* Y₂O₂(O₂) (C2/m): r2SCAN+rVV10 volume per atom 13.6 Å³ per atom [experiment: Y2O2(O2) (P21/c): volume 17.16 Å³/atom (diffraction)]
* SrSnAs₂ (I4/mcm): r2SCANh volume per atom 26.2 Å³ per atom
* beta-SiC, uniaxially strained by +4.5% along [111]: DFT-PBEsol volume per atom 10.7 Å³ per atom [experiment: unstrained SiC (F-43m): volume 10.35 Å³/atom (diffraction)]
* LiCa4B3N6 (Im-3m): DFT-r2SCAN volume per atom 12.7 Å³ per atom [experiment: volume 12.86 Å³/atom (diffraction)]